Computed values

compound  space group  system  experiment  functional  remark  computed E$_{gap}$ [eV]
O5 Po1 Sr1 Zn1  C2/c  -  -  HSE06  -  2.04
Cd4S2TeSe  I-4m2  -  -  HSE06  -  0.00
molybdenum cobalt silicide (MoCo$_{3}$Si$_{5}$)  P3m1  (11$\bar{2}$0) face, 3.8 Å thick layer  -  LDA  -  0.00
VSe2  Pbca  -  -  HSE06  doubtful: it relaxed to a cell whose proportions differ from the given one's by over 8%  0.00
silver calcium germanide (Ag$_{2}$CaGe)  Fm$\bar{3}$m  -  -  HSEsol  -  0.00
PdSiSe  Pca21  -  -  HSE06  -  0.40
Ag4 In4 S3 Se5  P1  -  -  HSE06  -  1.34
CaLaNiCu  Amm2  -4.5% uniaxial strain along [001], other dimensions held  -  HSEsol  -  0.00
copper zinc chloride (CuZnCl$_{3}$)  Cmc2$_{1}$  -  -  HSE06+D3(BJ)  -  3.24
BaNi$_{2}$Bi$_{2}$ intermetallic  C2/m  -  -  HSE06  -  0.00
C$_{12}$H$_{25}$NO$_{5}$  P1  -  -  HSE06  -  6.51
In1 Sb1 Se3  Cmc2$_{1}$  under uniaxial strain of +1.5% in the [100] direction  unstrained In1 Sb1 Se3 (Pnma): band gap = 0.92 eV (optical measurement)  GW (G0W0 from HSE06)  -  0.72
CsFeMo₂O₈  #147  -  -  HSE06  -  3.96
Ba2Ta4Se3S5  Pm  -  -  HSE06 with spin-orbit coupling  -  0.86
magnesium tantalum niobium nitride (Mg$_{4}$TaNb$_{3}$N$_{8}$)  R$\bar{3}$m  -  -  HSE06  -  0.00
tungsten titanium carbide (WTiC$_{2}$)  R$\bar{3}$m  -  -  HISS+SOC  -  0.00
Ce4B2N5  C2/m  -  -  HSE06  -  0.00
barium gold fluoride (BaAu$_{2}$F$_{12}$)  P$\bar{4}$m2  -  -  HSE06  -  3.99
HfZrSi4C6  Cm  +1% biaxial strain in the (001) plane  -  TASK  -  0.93
B3 P2 Sb1  P3m1  biaxial ε$_{∥}$ = -0.75%, (0001) plane  -  sX-LDA  -  0.41
Ca₂Ce₃PuN₆  #12  -  -  HSE06  -  0.00
strontium scandium rhodium boride (SrScRh$_{6}$B$_{4}$)  Pmmm  -  -  r2SCAN  -  0.00
As2 Ca1 O6  P6$_{3}$/mcm  -  -  HSE06  -  5.65
yttrium scandium oxide (YScO$_{4}$)  Cm  pressurized to 6 GPa  -  r2SCAN+D3(BJ)-ATM  -  4.21
C$_{3}$H$_{6}$CrN$_{2}$O$_{6}$  P2$_{1}$/m  biaxial ε$_{∥}$ = -2.25%, (001) plane  -  SG4  -  1.35
Cu1 In1 S1 Se1  P$\bar{4}$  -  Cu1 In1 S1 Se1 (alloy, I-42d): band gap = 1.2 eV  PBEsol  -  0.00
scandium bismuth antimonide (Sc$_{2}$BiSb)  P$\bar{6}$m2  -  -  HSE06  -  0.00
La1 Na1 O8 S1 Se1  P3m1  -  -  GW (G0W0 from r2SCAN)  -  7.65
potassium barium bismuth oxide (KBa$_{2}$BiO$_{5}$)  Immm  biaxial ε$_{∥}$ = -3%, (010) plane  -  HSE06  -  3.19
Cd1 P2 Si1  I$\bar{4}$2d  -  band gap = 2.2 eV  DD-r2SCANH with spin-orbit coupling  -  2.09
Ag1 La1 O1 S1  P4/nmm  -  -  GW (G0W0 from r2SCAN)  -  2.47
Ag16 Al8 Ga7 Lu1 Se32  I$\bar{4}$  -  -  HSEsol  -  1.84